First-principles data

Formula; Symmetry; Case; Method; Result; experiment
AgAuSn; F4̄3m; -; DFT-PBEsol; "lowest optical phonon at the zone centre (negative if imaginary) 112.0 cm⁻¹; mean linear thermal expansion coefficient at 300 K 11.22 10⁻⁶/K; mean Grüneisen parameter at 300 K 1.621; heat capacity at constant pressure at 300 K 75.21 J/(mol K); entropy at 298.15 K 147.30 J/(mol K)"; -
tetragonal PtS; -; -; DFT-r2SCAN; "lowest optical phonon at the zone centre (negative if imaginary) 108.0 cm⁻¹; mean linear thermal expansion coefficient at 300 K 4.003 10⁻⁶/K; thermal expansion coefficient across the c axis at 300 K 3.423 10⁻⁶/K; thermal expansion coefficient along the c axis at 300 K 5.165 10⁻⁶/K; mean Grüneisen parameter at 300 K 0.851; heat capacity at constant pressure at 300 K 43.32 J/(mol K)"; heat capacity 43.4 J/(mol K) (298.15 K)
Al₃CuNi₂; P4/mmm; -; DFT-PBEsol; "lowest optical phonon at the zone centre (negative if imaginary) 134.1 cm⁻¹; mean linear thermal expansion coefficient at 300 K 12.96 10⁻⁶/K; mean Grüneisen parameter at 300 K 1.975; heat capacity at constant pressure at 300 K 138.72 J/(mol K); entropy at 298.15 K 160.80 J/(mol K)"; -
CCuNTe; R3m; -; DFT-PBEsol; "lowest optical phonon at the zone centre (negative if imaginary) 114.3 cm⁻¹; mean electronic relative permittivity 5.466; thermal expansion coefficient across the c axis at 300 K 13.91 10⁻⁶/K; mean Grüneisen parameter at 300 K 0.548; heat capacity at constant pressure at 300 K 82.80 J/(mol K); entropy at 298.15 K 122.48 J/(mol K)"; -
CrB-type AlZr; Cmcm; -; DFT-r2SCAN; "lowest optical phonon at the zone centre (negative if imaginary) 132.0 cm⁻¹; mean linear thermal expansion coefficient at 300 K 7.713 10⁻⁶/K; mean Grüneisen parameter at 300 K 1.348; heat capacity at constant pressure at 300 K 46.50 J/(mol K); entropy at 298.15 K 56.56 J/(mol K)"; -
magnesite (CMgO₃); R3̄c; -; PET-OMAD-S (machine-learned potential); "lowest optical phonon at the zone centre (negative if imaginary) 214.1 cm⁻¹; mean linear thermal expansion coefficient at 300 K 9.590 10⁻⁶/K; mean Grüneisen parameter at 300 K 1.142; heat capacity at constant pressure at 300 K 76.30 J/(mol K); entropy at 298.15 K 65.30 J/(mol K)"; linear thermal expansion coefficient 11 10⁻⁶/K (calcite, single value for anisotropic crystal), Grüneisen parameter 1.35 (single crystal, 298 K, thermodynamic, with Hill average bulk modulus), heat capacity 75.52 J/(mol K) (298 K), standard entropy 65.7 J/(mol K) (298 K)
ordered Sn₀.₂Si₀.₈; C2/m; -; PET-OMAD-S (machine-learned potential); "lowest optical phonon at the zone centre (negative if imaginary) 59.72 cm⁻¹; mean linear thermal expansion coefficient at 300 K 2.454 10⁻⁶/K; mean Grüneisen parameter at 300 K 0.350; heat capacity at constant pressure at 300 K 21.13 J/(mol K); entropy at 298.15 K 25.45 J/(mol K)"; -
Hf₂N₂S; Immm; -; DFT-PBEsol; "lowest optical phonon at the zone centre (negative if imaginary) 93.78 cm⁻¹; mean linear thermal expansion coefficient at 300 K 3.975 10⁻⁶/K; mean Grüneisen parameter at 300 K 0.851; heat capacity at constant pressure at 300 K 98.20 J/(mol K); entropy at 298.15 K 116.60 J/(mol K)"; -
ordered Ge₀.₁Si₀.₉; Imm2; -; DFT-r2SCAN; "lowest optical phonon at the zone centre (negative if imaginary) 109.5 cm⁻¹; mean linear thermal expansion coefficient at 300 K 2.758 10⁻⁶/K; mean Grüneisen parameter at 300 K 0.481; heat capacity at constant pressure at 300 K 20.08 J/(mol K); entropy at 298.15 K 20.03 J/(mol K)"; -
pyrite-type RuS₂; Pa3̄; at 3 gigapascals; DFT-r2SCAN; "lowest optical phonon at the zone centre (negative if imaginary) 179.9 cm⁻¹; mean linear thermal expansion coefficient at 300 K 5.924 10⁻⁶/K; mean Grüneisen parameter at 300 K 1.511; heat capacity at constant pressure at 300 K 61.98 J/(mol K); entropy at 298.15 K 55.29 J/(mol K)"; "RuS2 (Pa-3) at ambient pressure: heat capacity 60.81 J/(mol K) (powder, 298.15 K, adiabatic calorimetry); RuS2 (cubic, Pa-3) at ambient pressure: standard entropy 48 J/(mol K) (298 K)"
Ti2C; Fd-3m; -; DFT-r2SCAN; "lowest optical phonon at the zone centre (negative if imaginary) 224.5 cm⁻¹; mean linear thermal expansion coefficient at 300 K 4.531 10⁻⁶/K; mean Grüneisen parameter at 300 K 0.850; heat capacity at constant pressure at 300 K 57.45 J/(mol K); entropy at 298.15 K 51.18 J/(mol K)"; -
MgO₂; Pa3̄; -; DFT-PBEsol; "lowest optical phonon at the zone centre (negative if imaginary) 216.3 cm⁻¹; mean linear thermal expansion coefficient at 300 K 8.713 10⁻⁶/K; mean Grüneisen parameter at 300 K 1.122; heat capacity at constant pressure at 300 K 54.66 J/(mol K); entropy at 298.15 K 43.20 J/(mol K)"; -